Calculated properties

crystal; space group; case; method; volume [Å³ per atom]; experimental value
Cs2TeCl4Br2; I4/mmm; -; LDA; 29.9; -
hexagonal LiI; -; -; r2SCAN+rVV10; 32.1; LiI (Fm-3m): volume 27.00 Å³/atom (diffraction)
Pd2CuGa; P4/mmm; -; LDA; 13.1; -
AgZn2Al; R-3m; -; r²SCAN; 15.5; -
Ag4Se; I4/m, #87; -; r²SCAN; 18.3; -
YPt2NiGa4; R-3m, #166; -; HSE03; 16.5; -
Ba2HOAt; C2/m, #12; -; r2SCAN+rVV10; 28.9; -
thiospinel CuCr2S4; -; initial structure: I41/amd; PET-OMat-S (machine-learned potential); 17.0; volume 16.86 Å³/atom (diffraction)